Calculated properties

Sb2AsTe2 (C2/m); r2SCAN+rVV10; calculated electronic band gap 0.00 eV
YNiSi3 (Cmmm); r2SCAN; calculated electronic band gap 0.00 eV [experiment: band gap = 0 eV (a metal, no gap)]
CaNi2P2 (I4/mmm), on the lattice of CaNi2Si2; MS2; calculated electronic band gap 0.00 eV
glaserite-type rubidium lutetium double phosphate; HSE06; calculated electronic band gap 6.53 eV